Calculated properties

- orthorhombic MnSO₄ [Cmcm], shear strain of +3% between the [010] and [100] directions: r2SCAN hole mass (harmonic mean over directions) 1.297 m_e, largest spin moment on one atom 4.599 μB, energy relative to the unstrained cell 1.035 meV/atom, shear stress 0.926 GPa; vs observed: unstrained MnSO4 (Cmcm): ordered moment = 4.8 μB (for Mn, 4.2 K, neutron powder diffraction)
- monoclinic sodium calcium bromide Na₂Ca₃Br₈ [C2/m]: r2SCAN+rVV10 highest phonon frequency 262 cm-1, highest longitudinal phonon frequency at gamma 261 cm-1, mean phonon frequency 119 cm-1, Debye temperature of the mean phonon frequency 229 K, widest phonon gap 11 cm-1, zero point energy 22.2 meV/atom
- cubic copper tin sulfide Cu₃SnS₄ [P-43m]: r2SCAN field gradient's asymmetry (S) 0.00, quadrupole coupling size (S) 18.1 MHz, highest NQR line (S) 9.04 MHz
- orthorhombic lead zirconium titanium oxide Pb₅Zr₃Ti₂O₁₅ [Cmm2]: r2SCAN electron density of states mass 2.0 m_e, effective density of conduction states at 300 K 7.3e+19 per cm³, distance to the next conduction band 0.21 eV, hole mass 0.62 m_e, hole density of states mass 1.1 m_e, effective density of valence states at 300 K 2.8e+19 per cm³
- monoclinic Ba₂Au₆GaAl intermetallic [C2/m]: r2SCAN unscreened plasma energy of free electrons 3.84 eV, least unscreened plasma energy over polarisations 3.59 eV, lowest plasmon 19.65 eV, plasmonic quality −ε1/ε2 at 633 nm 0.46, sunlight absorbed by an opaque piece 38 %, daylight through a 10 nm film 34 %
- GaRhO3 [R-3], at 600 K: r2SCAN lattice thermal conductivity 8.5 W/(m K), isotopically pure lattice thermal conductivity 8.5 W/(m K), lattice thermal conductivity in 100 nm grains 5.8 W/(m K), lattice thermal diffusivity 2.3 mm²/s, isochoric heat capacity 3.73 MJ/(m³ K), heat capacity weighted anharmonic linewidth percent of frequency 2.8
- Hf3Nb3TiC7 [Cm]: optB86b-vdW density of states within about 0.4 eV of the Fermi level 0.263 states/eV per atom
- orthorhombic Ba₃Pb₂B₃O₉Br [C222₁]: r2SCAN powder d 1.00 pm/V, largest d with pump and harmonic polarised alike 1.37 pm/V, Miller ratio 0.052 pm/V
- hexagonal Sc₂O₂Se [P6₃/mmc], holes: HSE06 + SOC highest power factor over relaxation time (300 K) 5.3 ×10¹⁰ W/(m K² s), highest power factor over relaxation time (600 K) 15 ×10¹⁰ W/(m K² s), highest power factor over relaxation time (900 K) 30 ×10¹⁰ W/(m K² s)
- AlN [F-43m]: PBEsol, with HSE06's band energies acoustic phonons' share of the electrons' resistance, to the nearest 5% 65 %, momentum relaxation time of electrons 120 fs, electron mobility from full matrix elements, along the best axis 590 cm²/(V s), size of the Seebeck coefficient with 10¹⁸ electrons per cm³, by that model 430 μV/K, electrons' density-of-states mass on HSE06's bands 0.77 mₑ, acoustic phonons' share of the holes' resistance, to the nearest 5% 80 %
- cubic zinc rhodium selenide ZnRh₂Se₄ [Fd-3m], zinc on the selenium site (Zn_Se), at the defect's most favorable μ limit: r2SCAN with HSE06 band edges (remark: further charges may be stable) formation energy with Fermi level in mid gap 2.18 eV
- Li2Pt3Ge [R-3m]: r2SCAN density 11.50 g/cm³, energy above competing phases 18 meV/atom, cohesive energy 4.63 eV/atom, states at Fermi level 0.25 per eV per atom
- orthorhombic zinc indium oxide ZnIn₂O₄ [Cmcm]: SevenNet-0 (machine-learned potential) volume 12.3 Å³/atom
- tetragonal CeLiOSe [P4/nmm]: r2SCAN net moment 0.00 μB/atom
- cubic Sn₄Fe₄Os₃RuZr₄ [P-43m]: OFR2 computed band gap 0.00 eV
- CaMg5Se6 [C2/m]: r2SCAN mean longitudinal polar phonon 36 meV